First-principles data

SnGe$_8$C (Cm); GGA-PBEsol; mean atomic volume 21 Å³ per atom
WOCl$_4$ (I4); revTPSS (remark: it relaxed far from the starting structure); mean atomic volume 36 Å³ per atom [experiment: volume = 23.94 Å³/atom (diffraction)]
SnNi$_2$O$_4$ (Fd$\bar{3}$m); HSE (remark: not the ground state); mean atomic volume 11 Å³ per atom
Y2NiZn (P21/m), +1.6% uniaxial strain along [001]; r²SCAN; mean atomic volume 22 Å³ per atom
InCuGeS$_4$ (I$\bar{4}$); GGA-PBEsol; mean atomic volume 22 Å³ per atom
InGaSn3 (P21/m); r²SCAN; mean atomic volume 27 Å³ per atom
ZrGaTlCl$_6$ (P$\bar{3}$1c); r²SCAN+rVV10; mean atomic volume 31 Å³ per atom
Cr$_2$YHoO$_8$ (F222); r²SCAN+U; mean atomic volume 13 Å³ per atom
Sn$_3$Te (P4/mmm); r²SCAN; mean atomic volume 30 Å³ per atom
LaNbS4 (C2/c); r²SCAN; mean atomic volume 24 Å³ per atom